Computed values

| Crystal | Symmetry | System | measured | Method | Calculated band gap [eV] |
|---|---|---|---|---|---|
| ferroelectric TaLiO₃ | - | - | band gap = 4.64 eV (optical absorption edge) | PBE | 3.71 |
| zinc-blende InP | - | - | band gap = 1.35 eV (300 K) | GW (G0W0 from LDA) | 1.24 |
| ordered Ga₀.₅Al₀.₅N | P3m1 | biaxial ε_∥ = +1%, (11-20) plane | - | PBE+D3 | 2.61 |
| GaInSeS₂ | Cmc2₁ | - | - | HSE06+D3 | 2.11 |
| Ag | Fm-3m | biaxial ε_∥ = -1.5%, (001) plane | unstrained Ag (Fm-3m): band gap = 0 eV (a metal, no gap) | WC | 0.00 |
| CdHg3S4 | P-43m | - | - | PBEsol | 0.00 |
| NaSr4Nb3O12 | R-3 | - | - | DD-r²SCANH with spin-orbit coupling | 5.31 |
| lutetium bromide LuBr₃ | P6₃/mmc | - | - | HSE06 | 3.86 |